ordered Ta<sub>0.5</sub>Nb<sub>0.5</sub> (Fd-3m)
functional: r2SCAN meta-GGA
ε<sub>2</sub> at 3 eV excluding the intraband (Drude) term: 19
ε<sub>2</sub> at 5 eV excluding the intraband (Drude) term: 21

TaI<sub>2</sub>Cl<sub>2</sub> (Immm), hole self-trapping
functional: r2SCAN+rVV10
trapping energy: 0.31 eV
E<sub>t</sub> − E<sub>v</sub>: 0.76 eV
distortion energy E<sub>dist</sub>: 0.45 eV

Al<sub>3</sub>BC (P6<sub>3</sub>/mmc)
functional: r2SCAN with spin–orbit coupling
remark: The undoped crystal's own electrons and holes change the coefficient by 10 μV/K or more up to 10¹⁸ per cm³ at 600 K and up to 10¹⁹ at 900 K, and the second set's often at heavier doping and lower temperature too. Those values hang on the gap, and on giving electrons and holes the same relaxation time. r2SCAN usually makes a gap too narrow. HSE06 gives these bands a gap of 0.99 eV
S<sub>undoped</sub>(600 K) with DOS scattering: -468 μV K⁻¹
S<sub>undoped</sub>(900 K) with DOS scattering: -319 μV K⁻¹

Pnma GdGaO<sub>3</sub>(100)/P2/c ScNbO<sub>4</sub>(110) junction
functional: r2SCAN+rVV10 with HSE06 band edges
remark: 4f levels left out
ΔE<sub>v</sub> (film relative to the substrate): -0.998 eV
ΔE<sub>c</sub> (film relative to the substrate): -0.310 eV

Cs3Bi2V3O12 (Cc), temperature: 300
functional: r2SCAN meta-GGA
largest eigenvalue of κ<sub>lat</sub> (r2SCAN, phonon BTE, T = 300 K): 0.83 W m-1 K-1
κ<sub>L</sub> (avg., isotopically pure, 300 K, r2SCAN-BTE): 0.66 W m-1 K-1
four-phonon contribution to the total scattering rate of heat-carrying phonons at 300 K (BTE, r2SCAN): 20.4 %
cutoff MFP giving half of the total lattice thermal conductivity at 300 K by the BTE with the r2SCAN meta-GGA: 5.7 nm
aa component of the lattice thermal conductivity tensor at 300 K (BTE with r2SCAN force constants): 0.55 W m-1 K-1
lattice thermal conductivity along the b axis at 300 K (BTE, r2SCAN): 0.61 W m-1 K-1

TiCs<sub>3</sub>Br<sub>6</sub> (C2/c)
functional: r2SCAN+U+rVV10
cell volume per atom: 40.6 Å3/atom

a-(GeO<sub>2</sub>)<sub>0.844</sub>(Ga<sub>2</sub>O<sub>3</sub>)<sub>0.104</sub>(Ta<sub>2</sub>O<sub>5</sub>)<sub>0.052</sub>
functional: r2SCAN+rVV10
remark: a learned potential made the glass
κ<sub>min</sub> (Cahill-Pohl, 300 K): 0.69 W m-1 K-1
Cahill-Pohl minimum thermal conductivity at high temperature: 0.74 W m-1 K-1
longitudinal sound velocity: 3.73 km/s
shear sound velocity: 2.17 km/s

Ti<sub>2</sub>Si (Pnma)
functional: r2SCAN meta-GGA
modulus of elasticity in shear: 80.7 GPa
elastic modulus (E): 204 GPa
Poisson ratio: 0.26
ρ: 4.50 g/cm³
B: 140 GPa
elastic anisotropy (universal index): 0.58

Mn<sub>3</sub>Rb<sub>4</sub>Cl<sub>10</sub> (I4/mmm)
functional: r2SCAN+U+rVV10
modulus of elasticity in shear: 14.2 GPa
elastic modulus (E): 36.9 GPa
Poisson ratio: 0.30
ρ: 3.13 g/cm³
B: 30.9 GPa
elastic anisotropy (universal index): 0.67

CuAg<sub>2</sub>PSe<sub>4</sub> (I-4), holes in the valence band
functional: r2SCAN with spin–orbit coupling
remark: The undoped crystal's own electrons and holes change the coefficient by 10 μV/K or more up to 10¹⁸ per cm³ at 600 K and up to 10¹⁹ at 900 K, and the second set's often at heavier doping and lower temperature too. Those values, of which some even have their sign reversed, hang on the gap, and on giving electrons and holes the same relaxation time. r2SCAN usually makes a gap too narrow. HSE06 gives these bands a gap of 1.22 eV
Seebeck coefficient at 900 K and a carrier concentration of 1e+18 cm⁻³: -165 μV K⁻¹
Seebeck coefficient at 900 K and a carrier concentration of 1e+19 cm⁻³: 385 μV K⁻¹
Seebeck coefficient at 900 K and a carrier concentration of 1e+20 cm⁻³: 396 μV K⁻¹
Seebeck coefficient at 900 K and a carrier concentration of 1e+21 cm⁻³: 205 μV K⁻¹

Ga<sub>2</sub>Cu<sub>3</sub>Sr<sub>2</sub> (C2/m)
functional: r2SCAN meta-GGA
absorption cross section per unit volume of a small sphere in water from 400 to 700 nm: 24 μm²/μm³
absorption cross section per unit volume of a small sphere in water from 700 to 1350 nm: 5.8 μm²/μm³

Al<sub>2</sub>TeS<sub>2</sub> (I4<sub>1</sub>md)
functional: r2SCAN+rVV10
modulus of elasticity in shear: 24.0 GPa
elastic modulus (E): 57.9 GPa
Poisson ratio: 0.21
ρ: 3.24 g/cm³
B: 33.0 GPa
elastic anisotropy (universal index): 0.18

ZnAu<sub>2</sub>Ti (P4/mmm)
functional: r2SCAN meta-GGA
Au–Zn nearest-neighbor distance: 2.73 Å
Ti–Au nearest-neighbor distance: 2.83 Å

PtPdCr<sub>6</sub>N<sub>2</sub> (Fm-3m), under +2.25% shear between [001] and [110]
functional: HSE06 hybrid DFT
magnetic moment per atom: 1.36 Bohr magnetons per atom

Al<sub>2</sub>Ga<sub>8</sub>Zn (P4/mmm)
functional: r2SCAN meta-GGA
Zn–Ga nearest-neighbor distance: 2.63 Å
d<sub>NN</sub>(Ga–Ga): 2.76 Å
Ga–Al nearest-neighbor distance: 2.82 Å

Y5Mo2O12 (C2)
functional: r2SCAN+U
cell volume per atom: 13.2 Å3/atom
measured: Y5Mo2O12 (C2/m): volume 13.10 Å³/atom (diffraction)

L12 Mn<sub>3</sub>Ge (Pm-3m), T = 300 K
functional: r2SCAN meta-GGA
median mean free path of heat carriers: 15 nm
median group speed of heat-conducting phonon modes: 2.4 km/s
median phonon scattering time for heat-carrying modes: 6.0 ps

L10 PtV, biaxially strained by +4.5% in the (100) plane
functional: DFT (PBEsol)
softest optical mode frequency at q = 0 (negative if unstable): 129.0 1/cm

Np<sub>2</sub>TlBr<sub>8</sub> (P-1)
functional: r2SCAN+U
density of states at the Fermi level: 0.31 per eV per atom

ZnHg<sub>2</sub>Se<sub>3</sub> (Cc), holes in the valence band
functional: HSE06 with spin–orbit coupling
Seebeck coefficient at 600 K and a carrier concentration of 1e+18 cm⁻³: 516 μV K⁻¹
Seebeck coefficient at 600 K and a carrier concentration of 1e+19 cm⁻³: 385 μV K⁻¹
Seebeck coefficient at 600 K and a carrier concentration of 1e+20 cm⁻³: 203 μV K⁻¹
Seebeck coefficient at 600 K and a carrier concentration of 1e+21 cm⁻³: 81 μV K⁻¹

RuAlInO<sub>6</sub> (P-31c), T = 600 K
functional: r2SCAN meta-GGA
remark: metallic, and in good metals electrons carry most of the heat; the lattice part leaves out scattering by electrons, so may be too high
lattice thermal conductivity κ<sub>L</sub> of an individual 100 nm crystallite along the a axis: 3.7 W m-1 K-1
b-axis lattice thermal conductivity of a single 100 nm grain: 3.7 W m-1 K-1
lattice thermal conductivity along the c axis within a single 100 nm grain: 3.1 W m-1 K-1

AlGa<sub>2</sub>Ir<sub>2</sub>FeZr<sub>3</sub> (Cm)
functional: r2SCAN meta-GGA
E<sub>f</sub>: -0.76 eV/atom

Hf<sub>3</sub>MnK<sub>2</sub>S<sub>8</sub> (R3m)
functional: r2SCAN+rVV10 shifted to the HSE06 gap
ordinary index n<sub>o</sub> at 589 nm (E ⊥ c): 2.69
refractive index n in the crystallographic c direction at λ = 589 nm: 2.23

AgCu<sub>4</sub>Gd (F-43m)
functional: r2SCAN meta-GGA
Cu-site V<sub>zz</sub>: -3.95 ×10²¹ V/m²
copper electric field gradient (EFG) asymmetry parameter: 0.01
magnitude of the Cu quadrupole coupling constant: 21.0 MHz
highest NQR transition frequency for Cu: 10.5 MHz